Pb4Ga4GeS12 (No. 114) / DFT (r2SCAN) / mean Bader basin volume (Pb) 25.7 Å³ / mean Bader basin volume (Ga) 12.1 Å³ / mean Bader basin volume (Ge) 12.7 Å³ / mean Bader basin volume (S) 28.6 Å³
Zr3Co (Cmcm), +2.25% shear strain between [010] and [001] / MS-B86bl / density of states within about 0.2 eV of the Fermi level 1.218 states/eV per atom
PtGeSe (No. 29), temperature: 300 / self-consistent phonons (a learned potential corrected by r2SCAN+rVV10, on DFT's structure as the potential relaxed it when warm) / lowest static frequency in the superlattice at 300 K by SCPH in a potential corrected to r2SCAN 60 cm⁻¹ / static frequency of the softest mode that doubles the cell at 300 K by SCPH in a potential corrected to r2SCAN 60 cm⁻¹ / static frequency of the lowest optical mode at Γ at 300 K by SCPH in a potential corrected to r2SCAN 99 cm⁻¹ / static frequency of the lowest optical mode at Γ, if it's polar, at 300 K by SCPH in a potential corrected to r2SCAN 99 cm⁻¹ / anharmonicity σ at 300 K by SCPH in a potential corrected to r2SCAN+rVV10 0.15 / volume at 300 K by SCPH in a potential corrected to r2SCAN 18.50 Å³ per atom; vs lab value: volume = 18.24 Å³/atom (diffraction)
AcThPt2 (No. 166) / DFT (r2SCAN) / resistivity times mean free path along worst axis 18.5 ×10⁻¹⁶ Ω m²